First-principles data

When a lutetium-for-hafnium substitution in a-HfO₂ (⟨…⟩ over sites) is calculated with HSE06 (remark: this method missed its lab check; a learned potential made the glass), the vertical level above valence band (charge 0 to -1) is 2.56 eV and the vertical level below conduction band (charge 0 to -1) is 3.05 eV. When holes in tungsten(VI) oxide (Pnma, No. 62) is calculated with HSE06 + spin-orbit coupling, the highest power factor over relaxation time (300 K) is 30 ×10¹⁰ W/(m K² s), the highest power factor over relaxation time (600 K) is 61 ×10¹⁰ W/(m K² s) and the highest power factor over relaxation time (900 K) is 80 ×10¹⁰ W/(m K² s). We ran r2SCAN+rVV10 on amorphous B60C17N15H8 at 2.468 g/cm³ (remark: a learned potential made the glass) and found that its harmonic heat capacity (100 K) is 0.140 J/(g K), its harmonic heat capacity (150 K) is 0.334 J/(g K), its harmonic heat capacity (200 K) is 0.557 J/(g K), its harmonic heat capacity (250 K) is 0.778 J/(g K), its harmonic heat capacity (300 K) is 0.981 J/(g K) and its harmonic heat capacity (400 K) is 1.31 J/(g K). When NaBiS2 (R-3m) is calculated with r2SCAN+rVV10, the density is 5.23 g/cm³, the energy above competing phases is -95 meV/atom and the cohesive energy is 3.35 eV/atom. When SrGaAtO₆ (P-31c, No. 163) is calculated with r²SCAN, the energy above hull is 64 meV/atom, the density is 5.91 g/cm³ and the formation energy with spin-orbit coupling is -1.370 eV/atom. When ZnMoO₂ (R-3m, No. 166) is calculated with r2SCAN+U (remark: has imaginary modes; may be too low, without LO-TO splitting), the highest phonon frequency is 562 cm-1. We ran HSE06 + spin-orbit coupling on electron transport in SrCuScTe₂S (Cmcm, No. 63) and found that its Seebeck coefficient at 900 K (doping 1e+18 per cm³) is -514 μV/K, its Seebeck coefficient at 900 K (doping 1e+19 per cm³) is -354 μV/K, its Seebeck coefficient at 900 K (doping 1e+20 per cm³) is -174 μV/K and its Seebeck coefficient at 900 K (doping 1e+21 per cm³) is -65 μV/K. When V₆GaAs (Pm-3, No. 200) is calculated with r²SCAN, the formation energy is -0.4 eV/atom. When a fluorine-for-selenium substitution in Zr₂N₂Se (P6₃/mmc, No. 194) (at the allowed chemical potentials that minimize its formation energy) is calculated with r2SCAN with HSE06 band edges, the formation energy with Fermi level in mid gap is 0.24 eV. When TlCdCo₂Br₈ (P-1, No. 2) is calculated with r2SCAN+U+rVV10, the volume is 29 Å³/atom. We ran r2SCAN+rVV10 on GaSi₂HS (R3m, No. 160) and found that its mean electron effective mass is 0.26 m_e. We ran r²SCAN on LuCuS₂ (P3m1, No. 156) (temperature: 600 K) and found that its lattice thermal conductivity is 2.4 W/(m K), its isotopically pure lattice thermal conductivity is 2.4 W/(m K), its lattice thermal conductivity in 100 nm grains is 1.6 W/(m K), its lattice thermal diffusivity is 1.2 mm²/s, its isochoric heat capacity is 2.09 MJ/(m³ K) and its heat capacity weighted anharmonic linewidth percent of frequency is 7.8. We ran DD-RSH-CAM on an oxygen-site vacancy in ZnGaAlO₄ (Imma, No. 74) (on the 8i (0.23, 0.25, 0.02) site) (remark: further charges may be stable) and found that its transition level above valence band (+2/+1) is 4.16 eV, its transition level below conduction band (+2/+1) is 2.62 eV, its transition level above valence band (+1/0) is 4.25 eV and its transition level below conduction band (+1/0) is 2.53 eV. We ran r²SCAN on Ag3Se4Cl (R3m) and found that its volume is 27 Å³/atom. When CaIr4Si2 (P42/mnm) is calculated with r²SCAN, the unscreened plasma energy of free electrons is 3.33 eV, the least unscreened plasma energy over polarisations is 2.85 eV, the lowest plasmon is 16.48 eV, the sunlight absorbed by an opaque piece is 47 %, the daylight through a 10 nm film is 21 % and the width of hyperbolic range is 0.00 eV. We ran r²SCAN on Nb₅ZnSn₃ (P6₃/mcm, No. 193) and found that its unscreened plasma energy of free electrons is 2.68 eV, its lowest plasmon is 18.10 eV, its sunlight absorbed by an opaque piece is 44 %, its daylight through a 10 nm film is 26 %, its width of hyperbolic range is 0.00 eV and its mean interband ε2 from 800 to 2500 nm is 45. We ran TM on VRu3 (Pm-3m) and found that its volume is 13 Å³/atom. When K2BaCe3O8 (R3m) is calculated with r²SCAN, the electron mass (in the ab plane) is 42 m_e. When Zr₇Co₂Pd₂ (Imm2, No. 44) is calculated with r²SCAN, the width of hyperbolic range is 0.00 eV and the mean interband ε2 from 800 to 2500 nm is 46. When C₆H₆CdN₈O₄ (C2/c, No. 15) is calculated with r2SCAN+rVV10, the electrons per atom (filled shells, N 2p) is 3.2, the band centre from the valence band top (filled shells, N 2p) is -4.57 eV, the electrons per atom (filled shells, H 1s) is 0.7 and the band centre from the valence band top (filled shells, H 1s) is -5.86 eV. When potassium lutetium double molybdate (P-3m1, No. 164) is calculated with r²SCAN, the electron density of states mass is 3.3 m_e, the effective density of conduction states at 300 K is 1.5e+20 per cm³, the distance to the next conduction band is 0.00 eV, the hole mass is 7.6 m_e, the hole density of states mass is 18 m_e and the effective density of valence states at 300 K is 1.9e+21 per cm³. We ran GW (G₀W₀@r2SCAN) on lanthanum vanadate (P2₁/c, No. 14) and found that its calculated band gap is 5.7 eV. In experiments on LaVO4 (P21/c), the band gap is 3.5 eV (monoclinic monazite, powder). When Ag₂CdSiSe₃S (Cm, No. 8) is calculated with r2SCAN+rVV10 and r2SCAN, the electron Frohlich coupling is 0.432, the electron polaron binding is 10 meV, the electron polaron mass is 0.16 m_e, the hole Frohlich coupling is 1.11, the hole polaron binding is 27 meV and the hole polaron mass is 1.1 m_e. We ran r2SCAN+U on MnVO₄ (Cmcm, No. 63) and found that its formation energy is -2.2 eV/atom. We ran r²SCAN on Zr₄MoRu₃ (P4/mmm, No. 123) and found that its plasma frequency is 4.91 eV, its rms Fermi velocity is 5.73 ×10⁵ m/s, its resistivity times mean free path is 12.7 ×10⁻¹⁶ Ω m², its lowest plasma frequency is 3.98 eV, its highest plasma frequency is 5.32 eV and its resistivity times mean free path along best axis is 10.5 ×10⁻¹⁶ Ω m². When KLiPuS3 (Cmcm) is calculated with r²SCAN, the energy above hull is 1 meV/atom, the cohesive energy is 4.15 eV/atom, the density is 4.38 g/cm³ and the formation energy with spin-orbit coupling is -1.734 eV/atom. We ran PBEsol on Sc₃TiIn₄ (I4/mmm, No. 139) and found that its volume is 21 Å³/atom. When Sc₄Co₂Rh (R-3m, No. 166) is calculated with r²SCAN, the bulk modulus is 85 GPa. When YMn₂C₂ (P-3m1, No. 164) is calculated with r²SCAN, the net magnetic moment is 0.0 μB/atom. We ran r2SCAN+rVV10 on monoclinic ZnSiO₃(100) with a tetragonal GeO₂(101) overlayer and found that its shortest distance across is 2.00 Å. When the PtAl₄Si (10-10) surface (R-3m, No. 166) (3.7 Å slab) is calculated with HSE06, the calculated band gap is 0.0 eV. When a bismuth-for-copper substitution in güggenite (MgCu₂O₃) (Bi doping level: 12.5%) is calculated with r2SCAN+D3(BJ)+SOC, the density of states within about 0.4 eV of the Fermi level is 0.371 states/eV per atom.